Crystal & Symmetry & System & Theory & Volume [Å³ per atom] & experimental value \\
\hline
HfTaCr₄ & F-43m & - & r2SCAN & 14.1 & - \\
laitakarite (Bi₄Se₃) & - & (10-10) in-plane biaxial strain of -1% & HSE06+D3(BJ) & 28.4 & unstrained Bi4Se3 (R-3m): volume = 30.08 Å³/atom (diffraction) \\
AlVO4-type AlPO₄ & - & - & r2SCAN & 10.2 & AlPO4 (P3121): volume = 12.86 Å³/atom (diffraction) \\
Pd2Pt7AuAg & Cm & -0.5% biaxial strain in the (010) plane & r2SCAN & 15.5 & - \\
ZnLi₇ & Fm-3m & - & AM05 & 17.2 & - \\
BaZnOS & P3m1 & - & PET-OMAD-S+D3(BJ) (machine-learned potential) & 20.3 & BaZnOS (Cmcm): volume = 19.47 Å³/atom (240 K, diffraction) \\
Ti₈Fe₂ZnCd & I4/mmm & uniaxial strain ∥ [001]: -0.75% & HISS & 15.5 & - \\
Ta₅S₈ & C2/m & - & PET-OMat-S (machine-learned potential) & 18.7 & - \\
GaV₂MoO₆ & R3 & - & r2SCAN & 10.3 & - \\
moissanite-6H (SiC) & - & (10-10) in-plane biaxial strain of -0.5% & PET-MAD-S 1.6 (machine-learned potential) & 10.3 & unstrained SiC (6-layer polytype, P63mc): volume = 10.36 Å³/atom (diffraction) \\
CdY2Ag & P4/mmm & -1.2% biaxial strain in the (001) plane & optB86b-vdW & 24.3 & - \\
CsMgH₃ & P6₃/mmc & - & r²SCANh & 18.4 & - \\
BaPdGe3 & I4mm & -2% uniaxial strain along [110] & PBEsol & 21.0 & - \\
MnPd₄Ni₄ & I4/mmm & - & PBEsol & 12.6 & - \\
SrCoO₃ & R-3m & - & r²SCAN+U & 11.2 & SrCoO3 (Pm-3m): volume = 11.23 Å³/atom (diffraction) \\
CdI2-type TiCl₂ & P-3m1 & - & MS2 & 24.4 & - \\